r2SCAN+U gives NdCuO3 (space group Imma) (remark: 4f moments left out) a net magnetic moment μ of 0.00 μ_B/atom.
r2SCAN predicts that NbW3Mo2 (space group Imma) has a mean Bader charge on niobium atoms of 0.74 e, a mean Bader charge on tungsten atoms of -0.17 e and a mean Bader charge on molybdenum atoms of -0.11 e.
r2SCAN gives triclinic ZrTiO₄ (space group P1) a bulk/shear modulus ratio of 2.41, a longitudinal sound velocity of 7.63 km/s, a shear wave velocity of 3.94 km/s, an average elastic wave velocity vm of 4.42 km/s, a Debye temperature of 592 K and a minimal lattice thermal conductivity (k_min) of 1.7 W/m-K.
SG4 gives tetragonal TiW (space group P4/nmm) a lowest optical phonon frequency at Γ (imaginary shown as negative) of 127.5 cm^-1.
r2SCAN predicts that orthorhombic Pt₂NiAl (space group Cmmm) has an EFG tensor eigenvalue Vzz for Ni of 1.54 ×10²¹ V/m², a magnitude of CQ(Ni) of 6.02 MHz, a Ni NQR frequency ν_NQR (highest line) of 3.06 MHz, an EFG tensor eigenvalue Vzz for Al of -0.76 ×10²¹ V/m² and an electric field gradient asymmetry η at the aluminum nucleus of 0.65.
r2SCAN predicts that RaReN3 (space group C2/c) has a mean Bader charge on radium atoms of 1.62 e, a mean Bader charge on rhenium atoms of 2.27 e and a mean Bader charge on nitrogen atoms of -1.30 e.
r2SCAN predicts that tetragonal AuZr₂O₂ (space group I4/mmm) has a width of the hyperbolic region of 0.00 eV and an avg. Im ε_inter for λ from 800 to 2500 nm of 19.
r2SCAN predicts that hexagonal MgRh₃B (space group P6₃/mmc) has a width of the hyperbolic region of 0.00 eV and an avg. Im ε_inter for λ from 800 to 2500 nm of 41.
r2SCAN predicts that As and Cu on each other's sites in lautite (CuAsS) (space group Pnma) (charge: 0) has an energy required to interchange two atoms on nearby lattice sites of 1.96 eV.
r2SCAN gives rhombohedral Sr₃PdPt₆B₂ (space group R3̄m) an E_f of -0.83 eV per atom.
r2SCAN with HSE06 band edges predicts that a chlorine-for-oxygen substitution in cubic Sr₆ZrO₈ (space group Fm3̄m) (site 24e at 0.21 0 0) (remark: further charges may be stable) has a number of unpaired electrons in the +1 charge state of 0.00 and a number of unpaired electrons in the 0 charge state of 1.
r2SCAN gives cubic Y₂(CO₃)₃ (space group I2₁3) a C11 of 150 GPa, a C12 of 28.1 GPa and a C44 of 19.0 GPa.
r2SCAN predicts that monoclinic MgSc₃Hf₂N₆ (space group C2/m) has a Sc 3d partial density of states at the Fermi level per eV per Sc atom of 0.24, a Hf 5d partial density of states at the Fermi level per eV per Hf atom of 0.26 and a N 2p partial density of states at the Fermi level per eV per N atom of 0.041.
HSE06 predicts that SnV4S8 (space group F-43m) has a computed smallest valence-to-conduction band separation at the same k-point of 1.22 eV and a computed band-gap energy (incl. SOC) of 1.19 eV.
r2SCAN predicts that AlSiCN (space group P3m1) has an E_f of -0.93 eV per atom.
r2SCAN predicts that hexagonal Bi₃(TeO₆)(BO₃) (space group P6₃) has a C11 of 127 GPa, a C12 of 37.6 GPa, a C13 of 51.3 GPa, a C33 of 100 GPa and a C44 of 36.9 GPa.
r2SCAN predicts that a (001)-oriented tetragonal BeS₂ surface (space group P4̄2₁m) has a surface formation energy of 0.05 J/m^2.
r2SCAN predicts that orthorhombic YTi (space group Pbcm) has an EFG tensor eigenvalue Vzz for Y of -3.59 ×10²¹ V/m², an electric field gradient asymmetry η at the yttrium nucleus of 0.68, an EFG tensor eigenvalue Vzz for Ti of 3.73 ×10²¹ V/m², an electric field gradient asymmetry η at the titanium nucleus of 0.34, a magnitude of CQ(Ti) of 22.3 MHz and a Ti NQR frequency ν_NQR (highest line) of 4.72 MHz.
In experiments on FePO4 (P3121) at ambient pressure, the volume is 13.66 Å³/atom (293 K, diffraction). PET-OMat-S (machine-learned potential) gives tetragonal FePO₄ (space group I4₁/a) (at 6 GPa) a mean atomic volume of 9.1 Å^3/atom.
HSE06 predicts that beta-Li₃TaO₄ (space group C2/c) (+2% uniaxial strain along [001], other dimensions held) has a mean nearest-neighbor separation of 1.986 Å, a minimum first-shell coordination distance d_min of O of 1.884 Å and a largest O–ligand distance in the first coordination shell of 2.269 Å.
r2SCAN+rVV10 gives monoclinic Na₅EuTaAs₄ (space group Cc) an E_above_hull of 0.0 meV/atom, a cohesive energy of 3.37 eV per atom, a crystal density of 4.35 g cm⁻³ and a spin-orbit-corrected formation energy per atom of -0.763 eV per atom.
r2SCAN predicts that rhombohedral ZrTi₆Pb₄ (space group R3̄m) has an EFG tensor eigenvalue Vzz for Zr of -6.72 ×10²¹ V/m², an electric field gradient asymmetry η at the zirconium nucleus of 0.03, a magnitude of CQ(Zr) of 28.6 MHz, a Zr NQR frequency ν_NQR (highest line) of 8.58 MHz, an EFG tensor eigenvalue Vzz for Ti of -3.54 ×10²¹ V/m² and an electric field gradient asymmetry η at the titanium nucleus of 0.05.
r2SCAN+rVV10 gives C12H10N2O4SZn (space group C2/c) an E_above_hull of 241 meV/atom, a cohesive energy of 5.03 eV per atom and a crystal density of 1.92 g cm⁻³.
r2SCAN gives poitevinite (CuSO₄·H₂O) (at 300 K) a single-grain lattice thermal conductivity κl (b axis, 100 nm grain) of 1.8 W/m-K and a lattice contribution to the thermal conductivity along c within one grain of size 100 nm of 1.9 W/m-K.
r2SCAN+rVV10 gives a (130)-oriented orthorhombic Ba₆BiSe₄ surface (space group Cmcm) (top layer half a plane of BaBi, then Ba) a work function of 2.34 eV.
PBEsol predicts that MgCd2SeTe2 (space group P3m1) has a c13 of 28.23 GPa, a c33 of 66.46 GPa, a c44 of 11.99 GPa, a VRH Poisson's ratio of 0.349, a longitudinal wave speed cL in a polycrystal of 3.449 km/s and a S-wave velocity of the polycrystalline material of 1.661 km/s.
HSE06+D3(BJ) gives NbMoSSe3 (space group P3m1) a mean atomic volume of 19.0 Å^3/atom.
r2SCAN with HSE06 band edges predicts that an oxygen vacancy in orthorhombic BiVO₄ (space group Pbcn) (site 8d at 0.15 0.31 0.04) (remark: further charges may be stable) has a number of unpaired electrons in the +2 charge state of 0.00, a number of unpaired electrons in the +1 charge state of 1 and a number of unpaired electrons in the 0 charge state of 0.00.
optPBE-vdW predicts that orthorhombic Lu₉ZnGa₂ (space group Cmmm) (remark: doubtful: it includes the strain energy of another functional's geometry) has an E_f of -0.22 eV per atom.
r2SCAN predicts that monoclinic BaYBO₄ (space group P2₁/m) has a bulk modulus B0 of 81 GPa.
r2SCAN predicts that tetragonal NbZnGa₂ (space group P4/mmm) has a dNN(Nb–Ga) of 2.77 Å and a dNN(Zn–Ga) of 2.77 Å.
PBEsol predicts that a (100)-oriented monoclinic V₉Ir surface (space group C2/m) (18.0 Å film) has a surface formation energy of 3.48 J/m^2.